First-principles data

With r2SCAN+rVV10, we obtain for C6H7AuN4 (P-1) an average volume per atom of 11.0 Å3/atom. Experimentally, it has a volume of 12.07 Å³/atom (295 K, diffraction). Calculations on PuMgNi2As2 (P-3m1) with r²SCAN yield an average volume per atom of 16.4 Å3/atom. With LDA, we obtain for ZrSn2S5Se (P3m1) an average volume per atom of 22.0 Å3/atom. Calculations on CoNi₈ (I4/mmm) with r²SCAN yield an average volume per atom of 10.5 Å3/atom. Calculations on Nb₄CoNi (P4/mcc) with r²SCAN yield an average volume per atom of 15.5 Å3/atom. Calculations on ZrS2 (P21/m) with GGA-PBEsol yield an average volume per atom of 19.6 Å3/atom. With r²SCAN, we obtain for PtAlSbO6 (P42nm) an average volume per atom of 10.4 Å3/atom. Calculations on SrCuO₆I (P312) (uniaxially strained by +0.75% along [11̄00]) with HISS yield an average volume per atom of 13.3 Å3/atom. With r²SCAN, we obtain for Ca₂AlAsO₆ (Cc) (non-spin-polarized) an average volume per atom of 10.2 Å3/atom. Calculations on AuGeSb (F4̄3m) (uniaxially strained by +3% along [110]) with r2SCAN-L yield an average volume per atom of 24.1 Å3/atom. With r2SCANh, we obtain for Ag₄O₂N₂S (Pc) (non-spin-polarized) an average volume per atom of 15.0 Å3/atom. When Ag4O2N2S (Pna21) is measured, the volume is 14.97 Å³/atom (diffraction). Calculations on LaRh₂Si₂C (I4/mmm) with MACE-MPA-0 (machine-learned potential) yield an average volume per atom of 16.4 Å3/atom. With optPBE-vdW, we obtain for Ag₂HgSiSe₄ (I4̄2m) an average volume per atom of 27.1 Å3/atom. With r²SCAN, we obtain for K₂U₃O₈(SeO₃)₂ (P1̄) an average volume per atom of 17.3 Å3/atom. Calculations on Heusler Co₂TiAl with BEEF-vdW yield an average volume per atom of 12.5 Å3/atom. With r²SCAN, we obtain for TiTa3Ir4 (P4/mmm) an average volume per atom of 15.6 Å3/atom.